Calculated properties

| compound | symmetry | case | observed | method | volume [Å³ per atom] |
|---|---|---|---|---|---|
| MnTeS | R-3m | - | - | r2SCAN+rVV10 | 22.1 |
| In4Al2PAs5 | P3m1 | - | - | PET-OMat-S+D3(BJ) (machine-learned potential) | 26.0 |
| Ti4Mn2Ga5 | P2/m | - | - | DFT-r2SCAN | 15.6 |
| CaPdAs | P-6m2 | - | - | DFT-r2SCAN | 21.2 |
| K3Rb2AuO2Te | P-4m2 | - | - | DFT-HSE06 | 31.9 |
| GeV2O6 | P-1 | - | - | r2SCAN+U | 10.3 |
| TiPt3S6Se2 | P3m1 | - | - | rVV10 | 20.2 |
| Ti3PtZn2 | P4mm | - | - | DFT-r2SCAN | 15.6 |
| LuY3Bi8Ta4O28 | P2/m | - | - | r2SCANh | 14.4 |
| ZnO | I4cm | under biaxial strain of -4.5% in the (110) plane | unstrained ZnO (P63mc): volume 11.90 Å³/atom (293 K, diffraction) | DFT-r2SCAN | 12.6 |
| Rb2PuAs2O6 | P-3m1 | - | - | r2SCAN+U | 20.7 |
| RbSiO | I4/mmm | - | - | DFT (LDA) | 23.5 |